First-principles data

When Y4GeSiC (Cmcm) is calculated with DFT (r2SCAN), the L* value is 74, the colour parameter a* is -2, the colour coordinate b* is 6 and the colour coordinate C* (CIELAB) is 7. When Bi4GeTe7 (No. 164) is calculated with DFT (PBE), the formation energy per atom is -0.21 eV atom⁻¹. When Bi4GeTe7 (P-3m1) is measured, the formation enthalpy is -231.7 kJ/mol (powder, 298 K, EMF of concentration cells). We ran TPSS on CaHgF4 (P4/mmm) (remark: doubtful: it includes the strain energy of another functional's geometry) and found that its E_mix (ref. CaF2 and HgF2, both Fm-3m) is -0.333 meV atom⁻¹. When K2ReH9 (potassium nonahydridorhenate) (No. 189) is calculated with revPBE+D3, the formation energy per atom is -0.26 eV atom⁻¹.